Fe₄Sr₄O₁₁ (Cmmm) by r2SCAN+U => volume 12.2 Å³/atom; vs expt.: volume = 12.17 Å³/atom (diffraction)
BaRh2C (P4/mmm) by r2SCAN meta-GGA => volume 20.3 Å³/atom